Computed values

HSE predicts that RbSr2SbO5 (Immm) has a theoretical min. direct gap of 4.33 eV, a theoretical energy gap including spin-orbit interaction of 4.25 eV and a theoretical minimum direct band gap with spin-orbit coupling of 4.33 eV. HSE predicts that HgCd2SeS2 (Cmc21) has a theoretical min. direct gap of 1.39 eV. HSE gives KLiS2O7 (P-1) a theoretical min. direct gap of 7.76 eV and a theoretical energy gap including spin-orbit interaction of 7.76 eV. HSE predicts that La2Cu2O5 (Pbam) has a theoretical min. direct gap of 3.27 eV. HSE gives CsRbNaBi (P63mc) a theoretical min. direct gap of 0.47 eV and a theoretical energy gap including spin-orbit interaction of 0.00 eV. HSE gives Ca2RhF8 (C2/m) a theoretical min. direct gap of 2.28 eV. HSE predicts that FePa2GeO8 (Cmmm) has a theoretical min. direct gap of 3.29 eV and a theoretical energy gap including spin-orbit interaction of 3.16 eV. HSE predicts that K3Mn2Cl7 (I4/mmm) has a theoretical min. direct gap of 5.61 eV. r²SCAN gives SrY2Si2S8 (Cc) a theoretical min. direct gap of 3.20 eV. HSE predicts that Cs2InBr5 (I4mm) has a theoretical min. direct gap of 3.70 eV and a theoretical energy gap including spin-orbit interaction of 3.56 eV. HSE predicts that manganese phosphorus triselenide (R-3) (using the r2SCAN-rVV10 relaxed structure) has a theoretical min. direct gap of 2.43 eV. In experiments on it, the band gap is 2.5 eV. r²SCAN predicts that LiNiN (Pmc21) has a theoretical min. direct gap of 0.69 eV.